First-principles data

1. VFe2Pt (space group #123): r2SCAN with spin–orbit coupling net spin magnetization 0.63 T
2. ordered Hf0.5Zr0.5S1.5Se0.5 (space group #8): LDA (VWN) calculated minimum vertical band gap 0.688 eV
3. niccolite (nickel monoarsenide), (11-24) surface plane, non-spin-polarized: PBEsol workfunction 4.93 eV
4. NdNi2Bi2 (space group #129): r2SCAN d_NN(Ni–Bi) 2.54 Å, d_NN(Nd–Ni) 3.28 Å
5. Tl2AgF6 (space group P42/mnm): r2SCAN average Bader volume per Tl atom 18.1 Å3, average Bader volume per Ag atom 20.2 Å3, average Bader volume per F atom 16.1 Å3
6. FeCo3Si8 (space group #221): r2SCAN shear modulus 69 GPa, tensile modulus 185 GPa
7. Th2Te3O11 (space group #14): r2SCAN d_NN(Te–O) 1.87 Å, d_NN(Th–O) 2.21 Å
8. potassium hexafluorophosphate (space group #148): r2SCAN cell volume per atom 12.9 Å^3/atom [measured: KPF6 (Pa-3): volume 14.32 Å³/atom (diffraction)]
9. Au6ZnSb (space group #12): r2SCAN d_NN(Au–Zn) 2.65 Å, d_NN(Au–Sb) 2.93 Å
10. La2RuCu (space group #38): r2SCAN DOS at E_F 0.67 per eV per atom
11. RbAuSb (space group #74): HSE06 calculated E_g (with SOC) 0.00 eV
12. ScAg3As2O7N (space group Cm), close pair: PBEsol net μ_spin per cell 2 μ_B, maximum atom-resolved spin moment 0.590 μ_B
13. NbVMo14 (space group Cmmm): r2SCAN cell volume per atom 15.6 Å^3/atom
14. CaSn2Se3 (space group #71): r2SCAN and r2SCAN+rVV10 electronic part of the relative permittivity (ε_el) 16.2, real part of the refractive index 4.03, birefringence δ 1.167, electronic zero-frequency reflectivity R(0) 0.363, electronic part of the polarisability (α_el) 32.0 Å³ per formula unit, largest ω_LO among the polar modes 219 1/cm
15. MgAg2SiSe4 (space group #121): BEEF-vdW lowest zone-centre optic mode frequency (negative when imaginary) 35.81 1/cm
16. RhS2 (space group Pnma): r2SCAN CBM effective mass 1.10 mₑ
17. yttrium tetraboride (space group #127): r2SCAN linear strain along a (%) per 1% increase in volume 0.32, relative change in cell parameter c (%) for a relative volume change of 1% 0.36
18. In2C3N6 (space group #12), same cell size and shape as Y2C3N6: optB88-vdW calculated minimum vertical band gap 0.660 eV
19. LiCa2SiN3 (space group #14): r2SCAN Li-site V_zz 0.177 ×10²¹ V/m², (V_xx − V_yy)/V_zz at the Li site 0.35, modulus of the lithium nuclear quadrupole coupling e²Qq/h 0.171 MHz, highest ν_NQR(Li) 0.087 MHz, Si-site V_zz 4.11 ×10²¹ V/m², (V_xx − V_yy)/V_zz at the Si site 0.59
20. iron monoboride (space group #63): r2SCAN averaged Fe self-IFC 222 N/m, averaged B self-IFC 228 N/m
21. Chevrel phase CaMo6S8, neutral sulfur vacancy defect, Wyckoff position 6c at (0, 0, 0.24), S-rich limit: r2SCAN formation energy without structural relaxation 3.27 eV, ΔM_net 0.0 μ_B
22. BiCuSe2 (space group #62): r2SCAN+rVV10 shifted to the HSE06 gap calculated absorption edge offset above E_g 0.39 eV, optical absorption edge at 10 μm⁻¹ (direct transitions only) 1.60 eV, direct absorption coefficient at 589 nm 36 per μm, ideal PCE at 0.5 μm absorber thickness (direct transitions only) 21.7 %
23. tristrontium diarsenate (space group #14): HSE06 calculated energy band gap 5.74 eV
24. Hf3ZrN (space group Cm), (11-1) surface: r2SCAN+rVV10 surface energy γ 2.34 J m⁻²